Calculated properties

| Crystal | Space group | System | Theory | Cell volume per atom [A^3/atom] | observed |
|---|---|---|---|---|---|
| rhombohedral TaW6 | R-3 | - | PBEsol | 15.9 | - |
| triclinic CuBiW2O8 | P1 | -0.5% biaxial strain parallel to (001) | PET-MAD-S 1.6 (machine-learned potential) | 13.3 | unstrained CuBiW2O8 (P1): volume 13.12 Å³/atom (diffraction) |
| tetragonal Mg3Cu4Ga | I4/mmm | - | r2SCAN+SOC | 14.5 | - |
| BSCCO-2212 (Bi-2212) | Ccc2 | - | r2SCAN+rVV10 | 14.9 | - |
| hexagonal AuCuFe2O4 | P-6m2 | - | SevenNet-l3i5 (machine-learned potential) | 12.3 | - |
| tetragonal Hf4Fe3Zn | P4/mmm | - | PBEsol | 15.5 | - |
| cubic CeAu2Mg | Fm-3m | - | PBEsol | 21.2 | - |
| orthorhombic YTa2O5N | Pna21 | - | r2SCAN | 12.2 | - |